Computed values

We ran BEEF-vdW on Ga2NiCo3 in P-3m1, no. 164 and found that its atomic volume is 11.7 A^3/atom.
We ran r²SCAN+rVV10 on YbCd2Sb2 in P-3m1 and found that its atomic volume is 27.8 A^3/atom.
We ran PBEsol on anti-La2O3-type Mg3Sb2 and found that its atomic volume is 25.7 A^3/atom. In the lab, it shows a volume of 26.18 Å³/atom (diffraction).
When NiLaSc2 in P4mm, no. 99 is calculated with PET-OMat-S (machine-learned potential), the atomic volume is 23.4 A^3/atom.
We ran r2SCAN on Au3Nb2Zr4C3 in C2/c, no. 15 and found that its atomic volume is 16.3 A^3/atom.
When LiAuF4 in C2/c is calculated with r2SCAN, the atomic volume is 12.8 A^3/atom. When it is measured, the volume is 12.22 Å³/atom (diffraction).
When ZnCu3La4 in Pmm2, no. 25 is calculated with r2SCAN, the atomic volume is 25.2 A^3/atom.
We ran r²SCAN+rVV10 on Be3PON3 in Cmc21 and found that its atomic volume is 7.6 A^3/atom.